Values from experiment

C14H14N12O6Zn (P-1, 47 atoms per cell, 291 K, diffraction) | experimental | volume of the unit cell 481.2 Å³
CrPbO4 (Pnma, 24 atoms per cell, diffraction) | experimental | volume of the unit cell 345.6 Å³
Ni15Te12Cl10O34 (P-1, Z = 1, 293 K, diffraction) | experimental | volume of the unit cell 1050 Å³
HfO2 (cubic fluorite, Fm-3m, Z = 4) | experimental | volume of the unit cell 131.1 Å³
PdTe2 (Cd(OH)2 type, P-3m1, Z = 1, 293 K, X-ray powder diffraction) | experimental | volume of the unit cell 72.33 Å³
TiCoGe (Fe2P type, hexagonal, P-62m, Z = 3, X-ray diffraction) | experimental | volume of the unit cell 124.9 Å³
Rb2LiVS4 (Fddd, 64 atoms per cell, X-ray diffraction) | experimental | volume of the unit cell 1762 Å³
NaBiI4O12 (Cc, Z = 8, 273 K, diffraction) | experimental | volume of the unit cell 2253 Å³
HgCl2 (Pnma, Z = 4, diffraction) | experimental | volume of the unit cell 335.9 Å³
RuS2 (laurite, Pa-3, 12 atoms per cell, natural crystal, X-ray diffraction) | experimental | volume of the unit cell 174.7 Å³
PtGa (FeSi type, P213, 8 atoms per cell, X-ray diffraction) | experimental | volume of the unit cell 118.4 Å³
C11H10O3 (P21, 48 atoms per cell, 173 K, diffraction) | experimental | volume of the unit cell 481.9 Å³
Pr (β, fcc, Fm-3m, 4 atoms per cell, 298 K) | experimental | volume of the unit cell 137.5 Å³
AmO2 (cubic, Fm-3m, Z = 4) | experimental | volume of the unit cell 155.4 Å³
Co3TeO6 (R3, hexagonal axes, 30 atoms per cell, 300 K, neutron powder diffraction) | experimental | volume of the unit cell 321.6 Å³
C9H9O (P-1, Z = 2, 173 K, diffraction) | experimental | volume of the unit cell 347.1 Å³
NaB5PbO9 (P21/c, Z = 4, 296 K, diffraction) | experimental | volume of the unit cell 705.5 Å³
NiO (bunsenite, rhombohedral, R-3m, Z = 3, hexagonal axes) | experimental | volume of the unit cell 54.65 Å³
In3Ni2 (P-3m1, Z = 1, diffraction) | experimental | volume of the unit cell 88.25 Å³
CdC5O2N3H6Cl3 (C2/c, 160 atoms per cell, 150 K, diffraction) | experimental | volume of the unit cell 2174 Å³
K2PtCl6 (Fm-3m, Z = 4, 8 K, diffraction) | experimental | volume of the unit cell 898.3 Å³
LiCdP (MgAgAs type, F-43m, Z = 4) | experimental | volume of the unit cell 226.5 Å³
Zn4B6SO12 (I-43m, Z = 2, 60 K, diffraction) | experimental | volume of the unit cell 445 Å³
Ce2SiSeO4 (Pbcm, 32 atoms per cell, 153 K, diffraction) | experimental | volume of the unit cell 498.8 Å³